Crystal & Symmetry & System & Functional & Remark & Result & measured \\
\hline
WC (11-20) [P-6m2] on a Co (111) [Fm-3m] substrate & - & - & r2SCAN+rVV10 & - & ideal work of separation (W_sep) 4.51 J/m^2; shortest nearest-neighbour distance across the interface 1.94 Å; contact potential difference -0.46 eV & - \\
monoclinic CuLaTeS & P2_1/c & N replacing S & DFT-HSE06 & - & (0/−) CTL above the VBM 0.01 eV; (0/−) CTL below the CBM 1.05 eV & - \\
rhombohedral Co6Ti7 & R-3m & - & DFT-r2SCAN & - & shear modulus 64.3 GPa; elastic modulus 170 GPa; Poisson ratio 0.32; theoretical density 6.65 g/cm3; hydrostatic bulk modulus 161 GPa; universal elastic anisotropy (A_U) 0.82 & - \\
orthorhombic Cu2K4SbAs & Amm2 & temperature: 300 K & r2SCAN+rVV10 & - & cutoff frequency for 50% of the phonon heat transport in 100 nm grains 36 cm⁻¹; cutoff frequency for 90% of the phonon heat transport in 100 nm grains 90 cm⁻¹ & - \\
monoclinic Lu2Ac2Te5S & Cm & - & DFT-HSE06 & - & mixing enthalpy with respect to Cmcm AcLuS3 and Cmcm AcLuTe3 51.26 meV/atom & - \\
tetragonal lutetium tantalate & I4_1/a & with the lattice vectors of LuVO4 & r2SCAN+D3(BJ) & - & average high-frequency dielectric constant 4.447; zero-frequency electronic refractive index (directional average) 2.109; Δn (n_e − n_o) -0.022 & unstrained LuTaO4 (M'-type fergusonite, P2/a, P2/c): electronic permittivity 4.18 (ceramic, 300 K, infrared reflectivity fit) \\
cubic Fr3N4H12F3 & I-43d & - & DFT-r2SCAN & - & EFG tensor eigenvalue V_zz for Fr -0.73 ×10²¹ V/m²; EFG asymmetry (Fr) 0.00; EFG tensor eigenvalue V_zz for N -7.08 ×10²¹ V/m²; EFG asymmetry (N) 0.00; magnitude of the N quadrupole coupling constant 3.50 MHz; highest N NQR frequency 2.62 MHz & - \\
Heusler GaTiCo2 & - & (110) slab & DFT-r2SCAN & - & WF 4.5 eV & - \\
wurtzite magnesium telluride & P6_3mc & - & DFT-r2SCAN & - & hole Fröhlich coupling constant 1.3; electron polaron coupling constant α 0.54 & - \\
HP1-silicon disulfide & - & +1.6% uniaxial strain parallel to [010] & r2SCAN+D3(BJ) & - & lowest ω_opt(Γ) (< 0 if imaginary) 83.46 cm⁻¹ & - \\
tetragonal Be2SeS & I-42d & Se monovacancy & r2SCAN with HSE06 band edges & further charges may be stable & (2+/+) CTL above the VBM 1.96 eV; (2+/+) CTL below the CBM 1.74 eV; (+/0) CTL above the VBM 2.10 eV; (+/0) CTL below the CBM 1.59 eV & - \\
orthorhombic USm2S5 & Pnma & - & DFT-r2SCAN & 4f levels left out & calculated E_g (direct) 0.23 eV & - \\